First-principles data

According to r2SCAN meta-GGA, La3Ni4Ge4 in Immm (remark: without LO-TO splitting) has a highest phonon wavenumber at q = 0 (without LO–TO splitting) of 254 cm⁻¹.
Measurements on unstrained V4O9 (Pnma) find a volume of 11.76 Å³/atom (diffraction). At the DFT (PBEsol) level, V4O9 in Pnma (+1% strain applied along the [010] axis) shows a cell volume per atom of 11.2 Å^3/atom.